Crystal & Symmetry & measured & Method & Result \\
\hline
Hf2 Ir4 Mg1 Zr1 & R-3m, No. 166 & - & DFT-r2SCAN & energy above hull 81 meV/atom; cohesive energy 6.97 eV/atom; states at Fermi level 0.67 per eV per atom; unenhanced Sommerfeld coefficient 12.72 mJ/(mol K²); density 15.1 g/cm³; formation energy with spin-orbit coupling -0.879 eV/atom \\
Pt1 Ru4 Y5 & P4/mmm, No. 123 & - & DFT-r2SCAN & energy above hull 19 meV/atom; cohesive energy 5.66 eV/atom; states at Fermi level 0.49 per eV per atom; unenhanced Sommerfeld coefficient 11.5 mJ/(mol K²); density 8.75 g/cm³; formation energy with spin-orbit coupling -0.506 eV/atom \\
Ag1 Al1 Ca1 & Pnma, No. 62 & - & DFT-r2SCAN & energy above hull 2 meV/atom; cohesive energy 3.19 eV/atom; states at Fermi level 0.32 per eV per atom; unenhanced Sommerfeld coefficient 2.25 mJ/(mol K²); density 4.38 g/cm³ \\
C1 Ta4 Te8 & Pbam, No. 55 & - & r2SCAN+rVV10 & energy above hull 0.0 meV/atom; cohesive energy 5.15 eV/atom; states at Fermi level 0.33 per eV per atom; unenhanced Sommerfeld coefficient 10.1 mJ/(mol K²); density 8.67 g/cm³; formation energy with spin-orbit coupling -0.444 eV/atom \\
Mg2NiAu8 & Immm & - & DFT-r2SCAN & energy above hull 78 meV/atom; cohesive energy 3.45 eV/atom; states at Fermi level 0.36 per eV per atom; unenhanced Sommerfeld coefficient 9.3 mJ/(mol K²); density 14.72 g/cm³; formation energy with spin-orbit coupling -0.230 eV/atom \\
Cu1 N1 Sr2 & Cmcm, No. 63 & - & DFT-r2SCAN & energy above hull 165 meV/atom; cohesive energy 3.42 eV/atom; states at Fermi level 0.11 per eV per atom; unenhanced Sommerfeld coefficient 1.00 mJ/(mol K²); density 4.54 g/cm³ \\
Ga1 Pd1 Pt2 & Fmmm, No. 69 & - & DFT-r2SCAN & energy above hull 2 meV/atom; cohesive energy 5.06 eV/atom; states at Fermi level 0.57 per eV per atom; unenhanced Sommerfeld coefficient 5.36 mJ/(mol K²); density 15.8 g/cm³; formation energy with spin-orbit coupling -0.464 eV/atom \\
Ga1 Nb6 Sn1 & Pm-3, No. 200 & - & DFT-r2SCAN & energy above hull 38 meV/atom; cohesive energy 5.80 eV/atom; states at Fermi level 1.16 per eV per atom; unenhanced Sommerfeld coefficient 21.84 mJ/(mol K²); density 8.63 g/cm³; formation energy with spin-orbit coupling -0.216 eV/atom \\
LaRuSi3 & I4mm & Sommerfeld coefficient = 6.5 mJ/(mol K²) (at a low temperature, by relaxation calorimetry, on a polycrystal) & DFT-r2SCAN & energy above hull 4 meV/atom; cohesive energy 5.58 eV/atom; states at Fermi level 0.37 per eV per atom; unenhanced Sommerfeld coefficient 4.30 mJ/(mol K²); density 5.94 g/cm³ \\
As1 C1 Ti1 V1 & P-3m1, No. 164 & - & DFT-r2SCAN & energy above hull 0.0 meV/atom; cohesive energy 5.80 eV/atom; states at Fermi level 0.25 per eV per atom; unenhanced Sommerfeld coefficient 2.36 mJ/(mol K²); density 6.19 g/cm³ \\
Ge7 Ni12 Sr2 & P-6, No. 174 & - & DFT-r2SCAN & energy above hull 69 meV/atom; cohesive energy 4.46 eV/atom; states at Fermi level 0.63 per eV per atom; unenhanced Sommerfeld coefficient 31.3 mJ/(mol K²); density 7.83 g/cm³ \\
La4AsPS2 & P2/m & - & r2SCAN+rVV10 & energy above hull 3 meV/atom; cohesive energy 5.90 eV/atom; states at Fermi level 0.36 per eV per atom; unenhanced Sommerfeld coefficient 6.72 mJ/(mol K²); density 5.60 g/cm³ \\
Au1 Fe2 O1 & Ima2, No. 46 & - & DFT-r2SCAN & energy above hull 236 meV/atom; cohesive energy 4.38 eV/atom; states at Fermi level 0.34 per eV per atom; unenhanced Sommerfeld coefficient 3.24 mJ/(mol K²); density 10.07 g/cm³; formation energy with spin-orbit coupling -0.485 eV/atom \\
C2 N2 O1 Sc6 & C2/m, No. 12 & - & DFT-r2SCAN & energy above hull 13 meV/atom; cohesive energy 6.43 eV/atom; states at Fermi level 0.21 per eV per atom; unenhanced Sommerfeld coefficient 5.6 mJ/(mol K²); density 3.89 g/cm³ \\
Ag5 Mg6 Ni1 & Immm, No. 71 & - & DFT-r2SCAN & energy above hull 28 meV/atom; cohesive energy 2.61 eV/atom; states at Fermi level 0.33 per eV per atom; unenhanced Sommerfeld coefficient 9.5 mJ/(mol K²); density 5.94 g/cm³ \\
Mg3Cu7Zn2 & R-3m & - & DFT-r2SCAN & energy above hull 40 meV/atom; cohesive energy 3.05 eV/atom; states at Fermi level 0.38 per eV per atom; unenhanced Sommerfeld coefficient 10.8 mJ/(mol K²); density 6.34 g/cm³ \\